crystal & space group & theory & remark & formation energy [eV/atom] & experiment \\
\hline
Sc$_{5}$Hf$_{3}$N$_{8}$ & R$\bar{3}$m & r2SCAN & - & -2.15 & - \\
PaSb$_{2}$ (protactinium diantimonide) & P4/nmm & r2SCAN+rVV10 & - & -0.63 & - \\
Cu$_{2}$ZnMnTe$_{4}$ & I$\bar{4}$2m & r2SCAN+rVV10 & - & -0.24 & - \\
SrRhPdSi$_{2}$ & I$\bar{4}$m2 & r2SCAN & - & -0.83 & - \\
L21 Co$_{2}$MnSn & - & MS2 & - & -0.29 & formation enthalpy = -62.5 kJ/mol (at 298 K, by direct synthesis calorimetry) \\
Pb3ZnNb2O9 & Cm & r2SCAN & - & -2.12 & - \\
CuNi$_{2}$Mn$_{3}$(PO$_{4}$)$_{6}$ & P1 & r2SCAN+U & - & -2.05 & - \\
HoOCl (holmium oxide chloride) & R$\bar{3}$m & r2SCAN+rVV10 & - & -3.56 & HoOCl (P4/nmm): formation enthalpy = -995.4 kJ/mol (powder, 298 K, oxide melt drop solution calorimetry) \\
antiperovskite Mg$_{3}$AsN & Pm$\bar{3}$m & r2SCAN & - & -0.89 & - \\
BaZnSn & P63/mmc & r2SCAN & - & -0.64 & - \\
MgRh$_{2}$Zn$_{2}$ & C2/m & r2SCAN & - & -0.37 & - \\
Ti$_{6}$SnGePt & P$\bar{6}$ & LDA & doubtful: it includes the strain energy of another functional's geometry & -0.56 & - \\